Experimental results

Researchers measured CuGaSe2 (chalcopyrite, I-42d, Z = 4) and found that its unit-cell volume is 347.5 Å³, or 21.72 Å³ per atom.
When Pu5Ru3 (W5Si3 type, I4/mcm, 32 atoms per cell, X-ray diffraction) is measured, the unit-cell volume is 666.5 Å³, or 20.83 Å³ per atom.
Researchers measured YAl3 (P63/mmc, 8 atoms per cell) and found that its unit-cell volume is 156.3 Å³, or 19.54 Å³ per atom.
When AgF (rock salt, Fm-3m, 8 atoms per cell, single crystal, 100 K, single-crystal X-ray diffraction) is measured, the unit-cell volume is 119.2 Å³, or 14.90 Å³ per atom.
When Lu2CuTe2S2O14 (P-1, Z = 1, 298 K, diffraction) is measured, the unit-cell volume is 293.8 Å³, or 13.99 Å³ per atom.
When Cu (Fm-3m, 4 atoms per cell, diffraction) is measured, the unit-cell volume is 47.24 Å³, or 11.81 Å³ per atom.
Researchers measured SrIn2P2 (P63/mmc, 10 atoms per cell, 90 K, diffraction) and found that its unit-cell volume is 258.6 Å³, or 25.86 Å³ per atom.
Researchers measured BaTiO3 (tetragonal, P4mm, Z = 1, phase stable 263-397 K) and found that its unit-cell volume is 64.41 Å³, or 12.88 Å³ per atom.
Researchers measured CePdIn (P-62m, Z = 3) and found that its unit-cell volume is 209.2 Å³, or 23.25 Å³ per atom.
When HfSe2 (P-3m1, Z = 1, powder X-ray diffraction) is measured, the unit-cell volume is 74.61 Å³, or 24.87 Å³ per atom.
Researchers measured CuAu3 (Pm-3m, 4 atoms per cell, diffraction) and found that its unit-cell volume is 62.33 Å³, or 15.58 Å³ per atom.
When Cu2HgI4 (β, I-42m, Z = 2) is measured, the unit-cell volume is 451.7 Å³, or 32.26 Å³ per atom.